DFT results

| formula | space group | case | functional | remark | volume [A^3/atom] | lab value |
|---|---|---|---|---|---|---|
| Zr6In2C | #123 | - | r²SCAN | - | 21 | - |
| CdGe2As2Cl2 | P-3m1 | - | r2SCANh | - | 26 | - |
| Ti4Pd | #139 | - | r²SCAN | - | 17 | - |
| USn4Se7 | #8 | - | r2SCAN+rVV10 | - | 29 | - |
| Cs2BaPbBr6 | #14 | - | r2SCAN+rVV10 | - | 41 | - |
| Cr2TaZrC4 | #10 | - | GGA-PBEsol | not the ground state | 10 | - |
| CsInCl3 | I4/m | - | MS2 | - | 32 | - |
| Ag2InGaSe2Te2 | #5 | biaxially strained by +3% in the (001) plane | PET-OMAD-S+D3(BJ) (machine-learned potential) | - | 28 | - |
| GaAl2PAs2 | #156 | biaxially strained by -1.2% in the (0001) plane | GGA-PBEsol | - | 22 | - |
| BaTiIrIn | F-43m | - | GGA-PBEsol | - | 21 | - |
| U2NiCdSn2 | P-6m2 | - | SOGGA11 | doubtful | 22 | - |
| rock-salt CdS | #225 | biaxially strained by +1% in the (001) plane | GGA-PBEsol | - | 20 | unstrained CdS (F-43m): volume 24.81 Å³/atom (diffraction) |
| C4H12Cl2CuN20 | P4nc | - | r2SCAN+D3(BJ) | - | 10 | volume 10.27 Å³/atom (294 K, diffraction) |
| B5Al3PSb7 | #25 | - | r²SCAN | - | 21 | - |
| K3NaBr4 | #65 | - | r2SCAN+rVV10 | - | 33 | - |
| IrIn5 | #140 | - | r²SCAN | - | 23 | - |
| Mo2N | #194 | - | PET-MAD-S 1.6 (machine-learned potential) | - | 12 | Mo2N (I41/amd): volume 11.76 Å³/atom (diffraction) |
| SrF2 | #62 | - | r²SCAN | - | 15 | SrF2 (Fm-3m): volume 16.26 Å³/atom (diffraction) |
| Ca2Fe2N3 | #12 | uniaxial strain ∥ [010]: -0.8% | PET-OMat-S (machine-learned potential) | - | 13 | - |
| Mo8SiGe3 | #89 | - | r2SCAN+SOC | - | 15 | - |
| NbZnPt2 | #123 | - | HSE | - | 15 | - |
| LaTaN3 | #12 | - | r²SCAN | - | 15 | - |
| TmNiAl2 | #63 | - | r²SCAN | - | 17 | - |
| Hg5S2Te3 | #44 | - | N12 | - | 31 | - |